First-principles data

triclinic C<sub>12</sub>H<sub>12</sub>Cl<sub>4</sub>N<sub>2</sub>O<sub>2</sub>Pu in No. 2 by HSE06 → calculated band gap 2.56 eV
F-43m ZnTe(100) on Ia-3 AgSbF6(100) by r2SCAN+rVV10 → work of separation 0.66 J/m2, shortest interfacial contact distance 2.05 Å, interfacial dipole energy -0.57 eV
trigonal Al<sub>4</sub>Ga<sub>2</sub>P<sub>3</sub>As<sub>3</sub> in No. 156 by mBEEF → calculated smallest direct gap 1.928 eV
CsKB8O12F2 in P321 by r2SCAN → valence-band separation E<sub>v1</sub> − E<sub>v2</sub> 0.00 eV
ZrN(100)–single-layer antimonene interface by r2SCAN+rVV10 (remark: the sheet didn't stay whole) → unrelaxed work of separation W<sub>sep</sub> 1.38 J/m2, interfacial spacing 3.05 Å, contact work function 2.23 eV, sheet-induced vacuum level shift 1.62 eV
TaAl28 in I-43m by r2SCAN → average partial charge on tantalum by Bader partitioning -0.02 e, average partial charge on aluminum by Bader partitioning 0.00 e
AsBr5Cl6 in P-1 by r2SCAN+rVV10 → average volume per atom 28.6 Å^3/atom
Mg<sub>2</sub>Sn(111) (Fm-3m)/Zn<sub>2</sub>PN<sub>3</sub>(100) (Cmc2<sub>1</sub>) interface by r2SCAN+rVV10 → work of separation 1.21 J/m2, shortest interfacial contact distance 2.05 Å, interfacial dipole energy -0.665 eV
monoclinic RuTl<sub>2</sub>Na<sub>3</sub>O<sub>6</sub> in No. 12 by r2SCAN → principal component of the electric field gradient at the thallium site 16.4 ×10²¹ V/m², η<sub>Q</sub>(Tl) 0.29, principal component of the electric field gradient at the ruthenium site 5.25 ×10²¹ V/m², η<sub>Q</sub>(Ru) 0.06, absolute value of eQV_zz/h at the ruthenium nucleus 58.4 MHz, highest nuclear quadrupole resonance frequency of ruthenium 17.5 MHz
orthorhombic PdCd<sub>2</sub>O<sub>4</sub> in No. 55 by r2SCAN shifted to the HSE06 gap → index of refraction along a at a wavelength of 589 nm 2.76, n<sub>b</sub>(589 nm) 2.65, n<sub>c</sub>(589 nm) 2.79
amorphous Si56Zr24Al20 oxynitride with 50% N by r2SCAN+rVV10 (remark: a learned potential made the glass) → electronic dielectric constant 4.04, ε<sub>static</sub> 11.9
monoclinic GaCuTeS in No. 9, vanadium-on-copper substitution by HSE06 → trap level E<sub>t</sub> − E<sub>v</sub> (1+/0) 1.42 eV, trap depth E<sub>c</sub> − E<sub>t</sub> (1+/0) 0.20 eV
hexagonal Pd<sub>6</sub>CoB<sub>3</sub> in No. 186, double counting: fixed, bands: pbesol, kelvin: 600 by PBEsol+DMFT at 600 K with a fixed double counting, paramagnetic → gap in the paramagnetic DMFT spectral function 0.0 eV, correlation-induced mass enhancement calculated with DMFT 1.50, coefficient of the T-linear electronic heat capacity per formula unit in DMFT 13.1 mJ/(mol K²), largest long-lived local moment of the paramagnet along a single axis from dynamical mean-field theory 0.60 μB, maximum DMFT instantaneous local moment √⟨m_z²⟩ 1.55 μB
orthorhombic AgCuPt<sub>2</sub>Mn<sub>4</sub> in No. 21, ε<sub>biax</sub> = +2% in the (001) plane by HSE06 → calculated band gap 0.00 eV
monoclinic BaB<sub>2</sub>F<sub>8</sub> in No. 12, F<sub>i</sub> center, in the growth limit that most favours this defect by r2SCAN with HSE06 band edges → defect formation energy ΔH<sub>D</sub>,q (q = 0, E<sub>F</sub> = E<sub>V</sub>) 2.22 eV, defect formation energy ΔH<sub>D</sub>,q (q = -1, E<sub>F</sub> = E<sub>V</sub>) 5.41 eV
MgAlGeN3 in P61 by r2SCAN → net magnetic moment μ 0.00 μ_B/atom
orthorhombic ZnCd<sub>2</sub>S<sub>3</sub> in No. 44, V<sub>Cd</sub> center, in the growth limit that most favours this defect by r2SCAN with HSE06 band edges (remark: further charges may be stable) → formation energy for E<sub>F</sub> in the middle of the band gap 2.04 eV
α-NaMnO2 in C2/m by r2SCAN → largest site-resolved magnetic moment 3.22 μB, μ_0M_s 0.00 T, magnetic energy difference ΔE = E<sub>other</sub> − E<sub>FM</sub> (lowest-energy other order) -73 meV per magnetic atom [experiment: ordered moment 2.92 μB (for Mn, neutron powder diffraction)]
hexagonal In<sub>2</sub>PdY<sub>6</sub> in No. 189, neutral B<sub>i</sub> center, 27-atom host supercell by PBEsol → N(E) within ~0.4 eV of E<sub>F</sub> 1.187 states/eV per atom
orthorhombic C<sub>8</sub>H<sub>6</sub>Br<sub>3</sub>NO in No. 29 by r2SCAN+rVV10 → ΔE<sub>hull</sub> 301 meV atom⁻¹, cohesive energy E<sub>c</sub> 4.69 eV per atom, D<sub>calc</sub> 2.34 g/cm^3
orthorhombic BaSiO<sub>3</sub> in No. 19, 3 GPa by SCAN+rVV10 → calculated smallest direct gap 5.576 eV
AgZnSb in Aem2 by r2SCAN → compression modulus 59 GPa
Cd<sub>0.3125</sub>Zn<sub>0.6875</sub>Se/CdS (substrate: CdS<sub>0.8125</sub>Se<sub>0.1875</sub>(001)) by HSE06+SOC → conduction-band edge of CdS above that of Cd0.3125Zn0.6875Se -0.320 eV, valence-band edge of Cd0.3125Zn0.6875Se above that of CdS 0.594 eV, calculated band gap E<sub>g</sub> of Cd0.3125Zn0.6875Se 1.80 eV, calculated band gap E<sub>g</sub> of CdS 2.07 eV
Pd3BiP in Pnma by r2SCAN → plasma frequency 3.32 eV, Fermi velocity v<sub>F</sub> (rms) 4.02 ×10⁵ m/s, resistivity–mean free path product (ρλ) 19.6 ×10⁻¹⁶ Ω m², lowest Drude plasma frequency 3.20 eV, maximum Drude plasma frequency 3.40 eV, figure of merit ρλ along the optimal transport axis 18.6 ×10⁻¹⁶ Ω m²